First-principles data

We ran DFT-r2SCAN on a (100)-oriented film of SrAg2GaSi (about 9 Å thick (on the ordered crystal's own axes), with Au for the outermost Ag) and found that its density of states within about 0.2 eV of the Fermi energy is 0.330 states/eV per atom.

We ran DFT-r2SCAN on L21 TiCo2Al and found that its density of states within about 0.2 eV of the Fermi energy is 0.294 states/eV per atom, its Fermi-surface average of v_F is 4.328 10⁵ m/s, its spin polarisation in the vicinity of the Fermi level is 98.97 % and its largest local spin magnetic moment μ_spin is 0.818 μB. Experiment gives it an ordered moment of 0.35 μB (for Co).